Computed values

sodium hexachlorohafnate in No. 148 by HSE => theoretical energy band gap 5.51 eV
LaCuP in No. 109, on the lattice of LaRhP by HSE => theoretical energy band gap 0.00 eV
Ti2ZrRuN4 in No. 187, at 9 GPa by HSE12 => theoretical energy band gap 0.00 eV
Li3AgBi4Zr2O8Se4 in No. 21 by HSE => theoretical energy band gap 1.92 eV
LiAl(PO4)(OH) in No. 2 by HSEsol => theoretical energy band gap 7.97 eV
FeRh2Pt5 in No. 69 by HSE => theoretical energy band gap 0.00 eV
Nd3Ti3O8Se2 in P21/m by HSE (remark: 4f levels left out) => theoretical energy band gap 1.69 eV
ZnO0.031S0.969 in No. 216, random solid solution by HSE => theoretical energy band gap 3.15 eV
Ga3SiCN3 in P3m1 by HSE => theoretical energy band gap 3.52 eV
cubic boron arsenide, +3% uniaxial strain along [001] by HISS => theoretical energy band gap 1.88 eV [measured: unstrained BAs (cubic, F-43m): band gap 1.81 eV]
TaW2MoP4(11-20) surface in No. 187, 8.1 Å film by HISS => theoretical energy band gap 0.00 eV
CaMg2N2 in P-3m1 by HSE => theoretical energy band gap 3.25 eV [measured: band gap 3.25 eV (powder, optical reflectance)]